First-principles data

Ca3Ni6GaB2 (R-3m) by r2SCAN => incompressibility 109 GPa
CuF₅PdRb (Pnma) by r2SCAN => incompressibility 37 GPa
Zr2NbSe6 (C2/m) by r²SCAN+rVV10 => incompressibility 36 GPa
Co₇Cr₃Ga₆ (P4/mmm) by r2SCAN => incompressibility 171 GPa
CaWO4 (I41/a) by r²SCAN+rVV10 => incompressibility 89 GPa; vs experiment: bulk modulus 74 GPa (scheelite, powder, ADXRD in diamond-anvil cell)
FeTi₈Zn₃ (P4/mmm) by r2SCAN => incompressibility 130 GPa
Al₂As₂InN (Cm) by PBEsol => incompressibility 86 GPa
Na2LiPb (F-43m) by PBEsol => incompressibility 20 GPa
ordered Mo₃Ga₀.₅Al₀.₅ (Pm3̄) by r2SCAN => incompressibility 240 GPa
ordered K₀.₅Rb₁.₅GeAs₂ (Cm) by PBEsol => incompressibility 20 GPa
Nb₂NiV₃ (P6₃/mmc) by r2SCAN => incompressibility 203 GPa
CrIn₃O₆ (R3̄) by r²SCAN+U+rVV10 => incompressibility 184 GPa
Sr4MgIn (P4/mmm) by r2SCAN => incompressibility 18 GPa
CoPd₅ (Cmmm) by PBEsol => incompressibility 205 GPa
Mn₄N₃ (I4/mmm) by r2SCAN => incompressibility 141 GPa
AsSc₂Te (P6₃/mmc) by r²SCAN+rVV10 => incompressibility 83 GPa